First-principles data

Within WC, the (11-20) surface of YAlO3 (space group R-3c) (5.3 Å film) is found to have a surface electron affinity of 2.09 eV.

zirconium tritelluride (space group P21/m) was studied in r2SCAN, where its rms electron velocity at the Fermi level equals 7.35 10⁵ m/s and its r2SCAN Drude plasma frequency averaged in the layer plane equals 4.68 eV.

Pd2NiPtGe4 (space group Pm) (-0.8% biaxial strain in the (001) plane) was studied in PBE, where its electronic density of states near the Fermi level (within about 0.2 eV) equals 0.325 states/eV per atom.

Within r2SCAN, Li2Ge2S5 (space group Cmc21) is found to have a magnetization M of 0.00 μB per atom.

Pd3Ag2O8 (space group C2/m) was studied in r2SCAN, where its ΔH_f equals -0.34 eV/atom.

When MnF2 (rutile, P42/mnm) is measured, the band gap is 9.0 eV. Within r²SCAN+U, MnF2 (space group P-31m) is found to have a calculated direct band gap of 3.73 eV.

half-Heusler FeVSb was studied in r2SCAN, where its ΔH_f equals -0.12 eV/atom.

Measurements on SrO (Fm-3m) at ambient pressure find a volume of 17.01 Å³/atom (diffraction). Within LDA, rock salt strontium oxide (space group Fm-3m) (under 3 GPa) is found to have a mean atomic volume of 15.8 Å³/atom.

In the lab, SnAg3 (Cu3Ti type (oP8), Pmmn) shows a density of 9.93 g/cm³. Within r2SCAN, SnAg3 (space group Pmm2) is found to have a density of 9.64 g/cm³, a ΔE vs. competing phases of 67 meV per atom, a cohesive energy of 2.90 eV/atom and a N(E_F) of 0.30 per eV per atom.

Fe4BaRbP4 (space group P4/mmm) was studied in r2SCAN, where its density equals 4.74 g/cm³, its ΔE vs. competing phases equals 13 meV per atom, its cohesive energy equals 4.13 eV/atom and its N(E_F) equals 0.60 per eV per atom.

MnBaS2 (space group Cmcm) was studied in r²SCAN+rVV10, where its current spin polarization along the optimal direction equals 0.0 %, its maximal altermagnetic spin-splitting energy equals 0.00 eV, its average AM spin splitting equals 0.000 eV and its energy by which the lowest altermagnetic ordering is favored over its best non-AM competitor equals -65.3 meV per magnetic atom.

When CdNi3N (Pm-3m) is measured, the volume is 11.40 Å³/atom (diffraction). CdNi3N (space group Pm-3m) was studied in SevenNet-l3i5 (machine-learned potential), where its mean atomic volume equals 11.4 Å³/atom.

When Pd (Fm-3m) is measured, the shear modulus is 43 GPa (polycrystal, coarse-grained, fully dense), the Young's modulus is 115 GPa (fcc, 293 K, static), the C11 is 227 GPa (fcc, 300 K) and the C12 is 176 GPa (cubic, single crystal, 298 K, adiabatic). palladium (space group Fm-3m) was studied in PBE, where its electronic density of states near the Fermi level (within about 0.2 eV) equals 2.228 states/eV per atom, its mean magnitude of the group velocity on the Fermi surface equals 2.756 10⁵ m/s, its modulus of rigidity (Hill average) equals 42.06 GPa, its Young's modulus (Voigt–Reuss–Hill average) equals 116.5 GPa, its elastic constant C11 equals 199.9 GPa and its elastic constant C12 equals 152.7 GPa.

Measurements on Na4SiO4 (P-1) find a density of 2.5 g/cm³. Na4SiO4 (space group P42/nmc) was studied in r2SCAN, where its density equals 2.82 g/cm³, its ΔE vs. competing phases equals 42 meV per atom and its cohesive energy equals 4.50 eV/atom.

CsMoCl4 (space group P4/mbm) was studied in r²SCAN+rVV10, where its density equals 3.51 g/cm³ and its cohesive energy equals 3.61 eV/atom.

FeNiLi2O4 (space group P2/c) was studied in r²SCAN+U, where its density equals 4.69 g/cm³.